Simulation summary

Mn2SiO4 (space group Pnma) | r²SCAN+U and HSE06 | high-frequency relative permittivity: 3.25 | lattice contribution to the permittivity ε_latt: 6.37 | index of refraction: 1.80 | birefringence: 0.041 | below-bandgap Fresnel reflectance: 0.082 | electronic polarizability αe: 8.32 Å³ per formula unit [experiment: refractive index = 1.786 (tephroite, at 589 nm), size of the birefringence = 0.0423 (at 589 nm, immersion)]
Ca4Pd5Sc (space group #123) | DFT (r2SCAN) | scandium electric field gradient (Vzz): 1.29 ×10²¹ V/m² | ηQ(Sc): 0.00 | magnitude of the Sc quadrupole coupling constant: 6.86 MHz | highest pure quadrupole resonance frequency of scandium: 1.47 MHz
CsCl-type CuPd, -1% equibiaxial strain in (111) | MEAM (force field) | frequency of the lowest Γ-point optical mode (negative values denote imaginary frequencies): 168.4 cm-1
AlSb (space group F-43m) | r²SCAN+rVV10 | compression modulus: 57 GPa [experiment: bulk modulus = 58.17 GPa]
CsVN2 (space group Cmce) | DFT (r2SCAN) | calculated band-gap energy: 1.2 eV
Cu2LaMg (space group #194) | DFT (PBEsol) | lattice parameter along the a axis: 4.571 angstrom | cell length c: 8.825 angstrom | density: 6.038 g/cm3 | mean NN distance: 2.762 angstrom | La–neighbour distance averaged over the 14 closest atoms: 3.194 angstrom [experiment: a = 4.67, c = 8.873 Å (ZrPt2Al type)]
quadruple perovskite Cu3Fe4HoO12 | r²SCAN+U | dν/dP of the highest-wavenumber mode: 4.3 cm-1/GPa | mode Grüneisen parameter γ(ω_max): 1.49 | minimum mode Grüneisen parameter γ_min (ω ≥ 50 cm-1): 0.2 | bulk modulus of elasticity: 213 GPa
Hf2MgZr2 (space group #63) | DFT (r2SCAN) | site-projected magnetic moment of Zr: 0.18 μB
C10H13NO5 (space group P-1) | r²SCAN+rVV10 | mean Bader charge on carbon atoms: 0.41 e | mean Bader charge on hydrogen atoms: 0.26 e | mean Bader charge on oxygen atoms: -1.25 e | mean Bader charge on nitrogen atoms: -1.21 e
Ca2MgPd3 (space group #166) | DFT (r2SCAN) | average QTAIM atomic volume of Ca: 14.2 Å³ | average QTAIM atomic volume of Mg: 6.7 Å³ | average QTAIM atomic volume of Pd: 27.6 Å³
S5SeY4 (space group #12) | DFT (r2SCAN) | compression modulus: 43 GPa
CsH6PbRh (space group #156) | DFT (r2SCAN) | formation energy relative to the convex hull: 44 meV/atom | crystal binding energy relative to isolated atoms: 2.70 eV per atom | density: 5.29 g/cm3 | formation enthalpy with spin-orbit coupling: -0.130 eV per atom
Pd2AgSb2 (space group C2/m) | DFT (r2SCAN) | elastic modulus c44: 18.0 GPa | elastic modulus c55: 25.3 GPa | elastic modulus c66: 30.5 GPa | elastic modulus c15: 10.8 GPa | elastic modulus c25: -5.1 GPa | elastic modulus c35: 0.8 GPa
O5SiSr3 (space group #130) | DFT (r2SCAN) | compression modulus: 63 GPa
Bi3SbSe6 (space group #11), (010) surface plane, 8.2-Å-thick slab | N12 (remark: doubtful: it includes the strain energy of another functional's geometry) | specific surface energy: 0.1 J/m²
O8S2SnZn (space group #148) | DFT (r2SCAN) | formation energy relative to the convex hull: 65 meV/atom | crystal binding energy relative to isolated atoms: 4.26 eV per atom | density: 4.42 g/cm3 | formation enthalpy with spin-orbit coupling: -1.471 eV per atom
Nd3O12Sb5 (space group #217) | DFT (r2SCAN) | mean Bader charge on neodymium atoms: 2.26 e | mean Bader charge on antimony atoms: 1.89 e | mean Bader charge on oxygen atoms: -1.35 e
Ba2CaSe4Sr (space group #10), evaluated at temperature T = 300 K | r²SCAN+rVV10 | frequency below which phonons contribute 50% of κL in 100 nm grains: 60 cm-1 | frequency below which phonons contribute 90% of κL in 100 nm grains: 110 cm-1
CdCsO4P (space group #4) | DFT (r2SCAN) (remark: signs depend on the cell's orientation) | electronic contribution to the Pockels coefficient r52: 0.34 pm/V | electronic contribution to the Pockels coefficient r41: 0.33 pm/V | electronic contribution to the Pockels coefficient r61: -0.37 pm/V | electronic contribution to the Pockels coefficient r22: 0.58 pm/V | electronic contribution to the Pockels coefficient r43: -0.05 pm/V | electronic contribution to the Pockels coefficient r63: 0.33 pm/V
CuSc5Te8 (space group #216), evaluated at temperature T = 300 K | r²SCAN+rVV10 | frequency below which phonons contribute 50% of κL in 100 nm grains: 35 cm-1 | frequency below which phonons contribute 90% of κL in 100 nm grains: 83 cm-1
LiBa2AgP2 (space group P-6m2) | r²SCAN+rVV10 | hole effective mass mh* in the (001) plane: 0.23 m_0 | effective hole mass along the crystallographic c axis: 1.5 m_0
L12 Cu3Pt, -1.2% equibiaxial strain in (001) | hybrid DFT (HSE06) | frequency of the lowest Γ-point optical mode (negative values denote imaginary frequencies): 136.5 cm-1
AgMg8Sn2 (space group #12) | DFT (r2SCAN) | ħω_p (intraband, unscreened): 4.52 eV | lowest unscreened intraband plasma energy over electric-field directions: 4.47 eV | ħω of the lowest plasmon: 11.84 eV | plasmonic figure of merit −ε′/ε″ at 633 nm: 0.42 | solar absorptance of an opaque sample: 29 % | visible light transmittance of a 10 nm film: 13 %
C11H10N4 (space group #2) | r²SCAN+rVV10 | mh* at 13° from [110]: 3.1 m_0 | mh* at 23° from [1−10]: 7.2 m_0